Calculated properties

r2SCAN with HSE06 band edges predicts that the Zn vacancy in BeZnSi2As4 (I-4, No. 82) (remark: further charges may be stable) has a zero-phonon line for electron capture in charge state +2 of 1.48 eV, an E_rel (e⁻ capture at q = +2) of 0.20 eV, an average vibrational quantum for electron capture by a centre of charge +2 of 31 meV, a lower bound on the HR factor for electron capture at charge +2 of 6.5, a classical NMP barrier (e⁻ capture, initial charge state +2) of 2.04 eV and a vertical emission energy for radiative electron capture by the +2 state of 1.28 eV. HSE06 gives cadmium aluminum oxide (Cd4Al6O13) (I-43m, No. 217) a theoretical minimum vertical gap between the valence and conduction bands of 4.01 eV and a theoretical band gap including spin-orbit coupling of 3.92 eV. PBEsol predicts that A15 V3Al has a density ρ of 5.56 g/cm³, a decomposition energy ΔE_d (compound minus competing phases) of 24 meV atom⁻¹ and a density of states at the Fermi level of 2.11 per eV per atom. PET-MAD-S 1.6 (machine-learned potential) gives intermetallic HfTi2In (P4/mmm, No. 123) a lowest zone-center optical phonon frequency (negative if imaginary) of 126.1 cm-1. r2SCAN+SOC gives Ga5PSb4 (R3m) an electronic DOS in a window of about ±0.2 eV centered on the Fermi energy of 0.019 states/eV per atom. r²SCAN predicts that intermetallic Y3Cu2Ga (P4/mmm, No. 123) has a nearest-neighbour Y–Cu distance of 3.00 Å and a nearest-neighbour Y–Ga distance of 3.08 Å. a dielectric-dependent hybrid with spin–orbit coupling predicts that KNbO3/K0.5Ag0.5NbO3 on KNbO3(001) has a VBM of KNbO3 relative to K0.5Ag0.5NbO3 of -0.259 eV, a theoretical bandgap of KNbO3 of 2.889 eV and a theoretical bandgap of K0.5Ag0.5NbO3 of 2.712 eV. r²SCAN gives intermetallic Nb6MoFe (I4/mmm, No. 139) a DOS at E_F of 0.75 per eV per atom. r2SCAN+rVV10 predicts that orthorhombic DyAlO3(001) has an E_surf of 2.1 J/m2. HSE06 predicts that silver manganese aluminum sulfide (Ag2MnAlS4) (I-4, No. 82) has a theoretical E_g (one spin channel) of 3.70 eV. r2SCAN+rVV10 gives Cd3Zn2TeSe4 (Imm2) a formation energy per atom of -0.7 eV/atom. r2SCAN+U gives V3O4F2 (Pmn2_1, No. 31) a formation energy per atom of -2.7 eV/atom. Experiment gives Mn4Si7 (P-4c2) a smallest direct gap of 0.9 eV (film, optical absorption). HISS predicts that manganese silicide (Mn4Si7) (P-4c2, No. 116) (under uniaxial strain of -1.6% in the [001] direction) has a theoretical lowest direct bandgap of 1.612 eV. r2SCAN+rVV10 gives NbS2F2 (P-1, No. 2) a vibrational free energy at 50 K of 55 meV atom⁻¹, a vibrational free energy at 100 K of 53 meV atom⁻¹, a vibrational free energy at 200 K of 43 meV atom⁻¹, a vibrational free energy at 298 K of 25 meV atom⁻¹, a vibrational free energy at 600 K of -70 meV atom⁻¹ and a vibrational free energy at 1000 K of -254 meV atom⁻¹. HSE06 with r2SCAN's spin-orbit shift predicts that PtSe2 on PtTe2 has a theoretical bandgap of PtTe2 of 0.646 eV and a theoretical bandgap of PtSe2 of 1.74 eV. r²SCAN predicts that intermetallic Ca3Ag2Al (P4/mmm, No. 123) has a nearest-neighbour Ca–Ag distance of 3.17 Å and a nearest-neighbour Ca–Al distance of 3.25 Å. r²SCAN gives silver bismuth aluminum sulfide (Ag3Bi3AlS8) (R-3m, No. 166) a number of electrons in occupied 3p states per S atom of 4.7 and a centroid of the occupied S 3p PDOS (E_F = 0) of -2.97 eV. r2SCAN with HSE06 band edges predicts that a native N interstitial in strontium tantalum nitride (Sr2TaN3) (Cmc2_1, No. 36) has a (0/-1) defect level above the top of the valence band of 2.00 eV and a (0/-1) defect level below the bottom of the conduction band of 1.29 eV. HSE06 predicts that ZrTiAs2O (C2/m, No. 12) has an electronic DOS in a window of about ±0.2 eV centered on the Fermi energy of 0.142 states/eV per atom. r²SCAN gives Li4SrP2 (R-3m) a Fröhlich polaron constant α of conduction electrons of 1.16, an electron polaron stabilization energy of 44 meV, a polaron effective mass m*_p (electron) of 0.57 m0, a hole Fröhlich coupling constant of 1.31, a polaronic binding energy of a hole of 49 meV and a polaron mass for holes of 0.83 m0. r2SCAN+D3(BJ)-ATM predicts that F-site O (site 3 of 6) in a sheet of niobium silver fluoride (Nb2AgF12) (1/24 substitution) has a theoretical maximum bandgap in the neighbourhood of the Fermi energy of 3.135 eV and a theoretical energy gap between occupied and unoccupied states of 0.000 eV. LDA gives NbNi3Si4 (R3) a theoretical band gap of 0.0 eV. HSE06 predicts that radium nickel oxide (RaNiO3) (Imma, No. 74) has a net spin moment of 0.0 Bohr magnetons per atom. r²SCAN gives Rb2ZnPt2O6 (C2/m) a formation energy per atom of -1.2 eV/atom. r²SCAN gives LaCuAs2 (P4/nmm) a La 5d PDOS at E_F (states/eV/La atom) of 0.16, a La 4f PDOS at E_F (states/eV/La atom) of 0.059, a Cu 3d PDOS at E_F (states/eV/Cu atom) of 0.11, an As 4s PDOS at E_F (states/eV/As atom) of 0.021 and an As 4p PDOS at E_F (states/eV/As atom) of 0.26. r²SCAN predicts that the C–C complex (C_O–C_O) in quartz (SiO2) (P3_221, No. 154) has a (0/-1) defect level above the top of the valence band of 5.01 eV. r2SCAN+rVV10 gives alumohydrocalcite (CaAl2(CO3)2(OH)4·4H2O) an energy above the convex hull of 0.0 meV atom⁻¹, an E_coh of 4.73 eV/atom and a density ρ of 2.32 g/cm³. Experimentally, BaTiO3 (Amm2) has a volume of 12.87 Å³/atom (diffraction). PBEsol predicts that barium titanium oxide (BaTiO3) (Amm2, No. 38) has a cell volume per atom of 13 Å^3/atom. r2SCAN with HSE06's shift gives amorphous SiO2-La2O3 (molar ratio 97.4:2.6) (remark: a learned potential made the glass) a real part of the refractive index at 633 nm of 1.475. HSE06 with spin–orbit coupling predicts that mobile electrons in β-BiAsO4 has an absolute Seebeck coefficient S(T = 900 K) at doping level N = 1e+18 cm⁻³ of -715 μV/K, an absolute Seebeck coefficient S(T = 900 K) at doping level N = 1e+19 cm⁻³ of -517 μV/K, an absolute Seebeck coefficient S(T = 900 K) at doping level N = 1e+20 cm⁻³ of -321 μV/K and an absolute Seebeck coefficient S(T = 900 K) at doping level N = 1e+21 cm⁻³ of -139 μV/K. r²SCAN predicts that hafnium zirconium carbide (HfZr3C4) (Pm-3m, No. 221) has a Hf 5d PDOS at E_F (states/eV/Hf atom) of 0.073, a Zr 4d PDOS at E_F (states/eV/Zr atom) of 0.078 and a C 2p PDOS at E_F (states/eV/C atom) of 0.16. r²SCAN gives intermetallic BaMgAl2Sn (Imm2, No. 44) an ε_2^inter(3 eV) of 18 and an ε_2^inter(5 eV) of 4.4.